DFT results

GeSiO4 (P3_121, No. 152) / r2SCAN meta-GGA / shear modulus 35.3 GPa / Young's modulus 83.0 GPa / Poisson ratio 0.18 / density 3.50 g/cm³ / hydrostatic bulk modulus 42.0 GPa / universal anisotropy index 0.58
CdHgZn2S4 (Cm), at 6 GPa / SevenNet-0 (machine-learned potential) / lowest optical phonon at the zone centre (negative if imaginary) 28.40 cm⁻¹
FeSn2Ge (Cmcm) / r2SCAN meta-GGA / formation energy 0.07 eV/atom
amorphous Al2O3 covered by largely disordered Zn3Ca, with 7 interfacial O atoms per nm² / r²SCAN with HSE06 band edges (remark: a learned potential made the glass; doubtful) / hole barrier 4.441 eV
ZrFe3Si2 (Pmmn, No. 59) / r2SCAN meta-GGA / net magnetic moment 0.90 μB/atom
BaHf12C3N12 (C2/m, No. 12) / r2SCAN meta-GGA / shear modulus 76 GPa / Young's modulus 194 GPa
beta′-MoO3 (P2_1/c, No. 14), biaxially strained by +2% in the (001) plane, cell otherwise fixed / DD-r²SCANH / theoretical smallest direct gap 2.773 eV; vs experiment: MoO3 (orthorhombic alpha-MoO3, Pnma): smallest direct gap = 3.2 eV (nanostructure, diffuse reflectance spectroscopy)
C11b Hf2Cu / r2SCAN meta-GGA / plasma energy 3.5 eV / root mean square Fermi speed 0.43 ×10⁶ m/s / coupling weighted logarithmic mean phonon energy 11 meV / coupling weighted root mean square phonon energy 13 meV / lambda times mean square phonon energy 55 meV² / phonon energy below which half of lambda lies 11 meV
D03 Fe3Ga (Fm-3m, No. 225), substitutional Al on the Ga site, 1-in-8 replacement / MACE-MPA-0 (machine-learned potential) / substitution energy -0.38 eV
Cd2GeSiP4 (I-4), Al on Si's site, in the growth that favours it most / r²SCAN with HSE06 band edges / formation energy with Fermi level in mid gap 0.12 eV
MnB4 (Pnnm, No. 58), (100) surface plane, terminated by a half-occupied layer of Mn over B / r2SCAN meta-GGA / tensile surface stress averaged over directions 2.3 N/m
LiMgGaAlPbBi (Pm, No. 6) / r2SCAN meta-GGA / formation energy -0.23 eV/atom
MoCu6Al (P4/mmm, No. 123) / rev-vdW-DF2 (remark: doubtful: it includes the strain energy of another functional's geometry) / formation energy 0.09 eV/atom
InGaN2 (I-42d) / r2SCAN meta-GGA / distance to the next valence band 0.00 eV
Ca2PO3N (Pnma, No. 62) / r2SCAN meta-GGA / highest vibration at Γ, without the longitudinal shift 1137 cm⁻¹
LiAlI4 (I-4) / HSE06 hybrid DFT / elastic Debye temperature 84.04 K
SrMnF4 (Cmcm) / r²SCAN+U / electron density of states mass 0.61 m_e / effective density of conduction states at 300 K 1.2e+19 per cm³ / distance to the next conduction band of its spin 1.83 eV / hole mass 13 m_e / hole density of states mass 18 m_e / effective density of valence states at 300 K 2e+21 per cm³
CaP2O6 (Cc, No. 9), substitutional S on the O site, 4a position with (x, y, z) = (0.32, 0.4, 0.37) / DD-RSH-CAM / transition level above valence band (+2/0) 3.26 eV / transition level below conduction band (+2/0) 7.24 eV
MgLa3Ru (Pm-3m) / HSE06 hybrid DFT / formation energy -0.24 eV/atom
Sc3Pd7 (C2/m) / r2SCAN meta-GGA / nearest neighbours (Sc–Pd) 2.68 Å
film of I-42d CdGeAs2(101) on I-42d AgGaSe2(101), coincidence cell 2 / r²SCAN+rVV10 / work of separation 0.78 J/m² / shortest distance across 2.56 Å
FeCoAl2 (Imma, No. 74), (103) surface plane / r2SCAN meta-GGA / surface energy 2.28 J/m2
Zr4Ni3Ir (Pmm2) / r2SCAN meta-GGA / states at Fermi level with spin-orbit coupling 0.67 per eV per atom / cohesive energy with spin-orbit coupling 5.89 eV/atom
K2LiGeCl5 (Cmc2_1, No. 36) / r²SCAN+rVV10 / electron density of states mass 3.6 m_e / effective density of conduction states at 300 K 1.7e+20 per cm³ / distance to the next conduction band 0.05 eV / hole mass 2.3 m_e / hole density of states mass 3.7 m_e / effective density of valence states at 300 K 1.8e+20 per cm³